First-principles data

Task: estimate the r2SCAN+rVV10 result for the orthorhombic GdScO3(001)/tetragonal SnO2(100) interface.
Answer: work of separation (WoS) 2.85 J m-2, shortest interatomic distance across the interface 1.99 Å and interface dipole barrier -2.70 eV

Task: estimate the DFT-r2SCAN result for Fe2Ac2Ge2N (C2/m, monoclinic).
Answer: DOS at EF with SOC 0.24 per eV per atom

Task: estimate the r2SCAN+rVV10 result for RuSb (Pnma).
Answer: net spin moment 0.00 μB per atom

Task: estimate the DFT-r2SCAN result for the (001) surface of TlTa2S4 (P21/m) (another cut) (remark: perhaps lowered by a distortion).
Answer: surface energy per unit area 0.29 J m-2

Q: What does r2SCAN+rVV10 give for KInBr3 (potassium indium bromide) (P-3, trigonal)?
A: The calculated band gap Eg is 2.80 eV.

Task: estimate the DFT-HSE06 result for the Ta-Pt-Ga compound Ta2PtGa3 (R-3m, rhombohedral).
Answer: minimum optical phonon frequency ω_min at the Γ point (imaginary modes negative) 31.02 cm^-1

Q: What does r2SCAN+U give for KMnPuBr6 (potassium manganese plutonium bromide) (P-31c, trigonal)?
A: The ΔEf is -1.75 eV atom⁻¹.

Task: estimate the DFT (LDA) result for a sheet of TiMoSe4 (Cm) (1 layer).
Answer: energy of cleavage 0.31 J m-2

Q: What does DFT-r2SCAN give for the Sc-Ni-Zn compound ScNi5Zn7 (Imm2, orthorhombic)?
A: The average volume of scandium atoms by Bader partitioning is 11.3 Å³, the average volume of nickel atoms by Bader partitioning is 12.9 Å³ and the average volume of zinc atoms by Bader partitioning is 13.4 Å³.

Task: estimate the r2SCAN+rVV10 result for the Ba-Rh-Cu compound Ba2RhCu (R3m, rhombohedral).
Answer: energy cost of exfoliation per unit area (ΔE_exf) 37.2 meV Å⁻², exfoliation energy 154 meV/atom, Fermi-level DOS of the isolated layer 0.63 per eV per atom, monolayer work function 2.83 eV and net magnetisation M of the isolated layer 0.66 μB per formula unit

Task: estimate the HSE06 with spin–orbit coupling result for CuScTe2 (copper scandium telluride) (R3m, rhombohedral).
Answer: intrinsic Seebeck coefficient along the a axis at 300 K 145 μV K⁻¹, intrinsic Seebeck coefficient along the a axis at 600 K 23 μV K⁻¹, intrinsic Seebeck coefficient along the a axis at 900 K -10 μV K⁻¹, intrinsic Seebeck coefficient along the c axis at 300 K 317 μV K⁻¹, intrinsic Seebeck coefficient along the c axis at 600 K 238 μV K⁻¹ and intrinsic Seebeck coefficient along the c axis at 900 K 194 μV K⁻¹

Task: estimate the DFT-HSE06 result for hexagonal diamond Si (P63/mmc, hexagonal) ((11-20) plane strained biaxially by -2%) (remark: without LO-TO splitting).
Answer: ω_max(Γ) 542 cm^-1
When unstrained Si (4-layer polytype, P63/mmc) is measured, the highest zone-centre phonon is 516 cm⁻¹ (powder, Raman at room temperature).

Q: What does r2SCAN+rVV10 with HSE06 band edges give for Pnma SrY2O4(001) on Pm-3m BaSnO3(110)?
A: The hole barrier from the film into the substrate is 0.914 eV and the electron barrier from the substrate into the film is 3.63 eV.

Q: What does r2SCAN+rVV10 give for Ba3Y4Te8 (barium yttrium telluride) (C2/m, monoclinic)?
A: The electronic density of states at the Fermi level N(EF) is 0.32 per eV per atom.

Q: What does DFT-r2SCAN give for CsAlSiO4 (Pna21)?
A: The hole effective mass along the b axis is 2.9 m_e, the hole effective mass along the c axis is 3.3 m_e and the mh* (∥ a) is 3.9 m_e.

Task: estimate the r2SCAN+U result for Cu8Zn7Mo12O48 (P1).
Answer: net spin moment 0.02 μB per atom